DFT results

Br4 Cl2 Mo1 Tl2 [No. 12]; r2SCAN+U+rVV10; V/N: 28.8 Å³/atom
magnesium thioaluminate [No. 111]; vdW-DF; V/N: 23.0 Å³/atom [experimental value: MgAl2S4 (Pnma): volume = 19.10 Å³/atom (diffraction)]
Cr4 F2 O9 Si2 [No. 150]; r2SCAN+U+rVV10; V/N: 11.0 Å³/atom
In2 K2 Pt7 Sn6 [No. 164]; r2SCAN+rVV10; V/N: 24.3 Å³/atom
Al1 Co3 Ru3 [No. 160], -3.6% [0001] uniaxial strain; r2SCAN (remark: not the ground state; doubtful); V/N: 12.6 Å³/atom
Be1 Sb2 Sn1 [No. 122]; r2SCAN+rVV10; V/N: 27.8 Å³/atom
VFePt2 [P4/mmm]; r2SCAN; V/N: 13.9 Å³/atom
Ba1 F1 Se1 [No. 12]; r2SCAN+rVV10; V/N: 24.1 Å³/atom
Cl2 F7 Rb1 [No. 2]; r2SCAN; V/N: 16.7 Å³/atom
Cs2 K1 Rb1 S1 Se1 [No. 24]; HISS; V/N: 43.1 Å³/atom
Bi1 Mn1 O6 Pt1 [No. 102]; r2SCAN; V/N: 11.6 Å³/atom
Cd1 Rh7 [No. 225]; AM05; V/N: 14.0 Å³/atom
zinc zirconate [No. 62]; MACE-MPA-0 (machine-learned potential); V/N: 11.9 Å³/atom
C1 Ge1 Si2 [No. 8]; PBEsol; V/N: 14.8 Å³/atom
α-tetrathiafulvalene (C6H4S4) [P21/c], +1.5% biaxial strain in the (001) plane; PET-OMAD-S+D3(BJ) (machine-learned potential); V/N: 12.5 Å³/atom [experimental value: unstrained C6H4S4 (P21/c): volume = 14.38 Å³/atom (290 K, diffraction)]
Au1 Ca2 Sr1 [No. 99]; r2SCAN+SOC; V/N: 34.9 Å³/atom
Fe1 O3 Sb1 [No. 36]; r2SCAN+U; V/N: 13.7 Å³/atom
Ga1 Ir2 Nb2 Sb1 [No. 122]; r2SCAN; V/N: 19.0 Å³/atom
P2 Sr1 Zn2 [No. 164]; LDA; V/N: 19.2 Å³/atom
Ga7AsSb6 [R3m]; PET-MAD-S 1.6 (machine-learned potential); V/N: 28.0 Å³/atom
C19H16O2 [No. 4]; r2SCAN+rVV10; V/N: 9.4 Å³/atom
F3 O3 V2 [No. 8]; r2SCAN+U+rVV10; V/N: 11.5 Å³/atom
F7 H1 I1 Rb1 [No. 2]; r2SCAN; V/N: 14.9 Å³/atom
As1 Cs2 P1 Pb2 [No. 160], m/n superlattice, m = 1, n = 1; HSE06; V/N: 37.0 Å³/atom
Bi2 Ni1 [No. 12], +2.4% [001] uniaxial strain; rev-vdW-DF2; V/N: 25.2 Å³/atom
Ir1 Ni3 Ti4 [No. 166]; r2SCAN; V/N: 13.8 Å³/atom
K2ZnSnSe4 [I-42m]; r2SCAN+rVV10; V/N: 26.7 Å³/atom
Cl6 Pd1 S2 [No. 2]; r2SCAN+rVV10; V/N: 24.9 Å³/atom
In1 P1 S2 Se2 [No. 12]; r2SCAN+rVV10; V/N: 24.6 Å³/atom
Se1 Ti2 [No. 62]; r2SCAN; V/N: 16.2 Å³/atom [experimental value: Se1 Ti2 (Pnnm): volume = 16.46 Å³/atom (diffraction)]
SrPb2Bi [P4/mmm], +1.6% biaxial strain in the (110) plane; OFR2; V/N: 31.4 Å³/atom
BePbZnCdS4 [I-4]; PET-OMat-S (machine-learned potential); V/N: 22.6 Å³/atom